Simulation summary

| crystal | space group | case | method | volume [Å³/atom] | lab value |
|---|---|---|---|---|---|
| N2 Sc1 Y1 | R3m | - | GGA-PBE | 16.4 | - |
| alpha-Li2O | - | +1% biaxial strain in the (001) plane | GGA-PBE | 8.7 | unstrained Li2O (Fm-3m): volume = 8.23 Å³/atom (diffraction) |
| Pd1 Sr2 | Pnma | - | r²SCAN | 32.7 | - |
| orthorhombic SnSe | Pnma | - | vdW-DF-cx | 26.2 | SnSe (Fm-3m): volume = 27.27 Å³/atom (diffraction) |